Computed values

Tb10In3Sb3 (P-62m), no spin by r2SCAN+rVV10 => average volume per atom 28.2 A^3/atom
Sc4Nb4Bi3As (Amm2) by r2SCAN => average volume per atom 21.4 A^3/atom
ZrTiMnFe3 (R3m) by r2SCAN => average volume per atom 14.3 A^3/atom
Sr2SnO4 (Cmce), at 5 GPa by SCAN+rVV10 => average volume per atom 14.3 A^3/atom
Al₄AuCuHf₆ (I4/mmm) by r2SCAN => average volume per atom 18.3 A^3/atom
ordered SnCdS₁.₅Se₀.₅ (Pmm2) by MACE-MPA-0 (machine-learned potential) => average volume per atom 30.7 A^3/atom
Na3As-type sodium antimonide by r2SCAN0 => average volume per atom 28.8 A^3/atom [expt.: volume = 29.48 Å³/atom (diffraction)]
Mn5Ga (Cmmm) by PBEsol => average volume per atom 11.1 A^3/atom
IrRuZrHf (F-43m) by r2SCAN => average volume per atom 17.4 A^3/atom
NiNb₂ (I4/mcm), (100) biaxial strain, ε = +1.6% by MACE-MPA-0 (machine-learned potential) => average volume per atom 16.2 A^3/atom
AlMn₃NbTi (P6₃mc) by r2SCAN => average volume per atom 14.6 A^3/atom
V2GaC (R3m) by r2SCAN => average volume per atom 11.8 A^3/atom
InCo₆Sb (P4/mmm) by r2SCAN => average volume per atom 13.4 A^3/atom
Mo₃S₃SeTe₂ (Cm) by r2SCAN+D3(BJ) => average volume per atom 20.9 A^3/atom
CoS (cobalt(II) sulfide) (P6₃mc) by r2SCAN+rVV10 => average volume per atom 17.6 A^3/atom [expt.: CoS (P63/mmc): volume = 12.66 Å³/atom (diffraction)]
V₂Sb (I4/mmm) by r2SCAN => average volume per atom 15.7 A^3/atom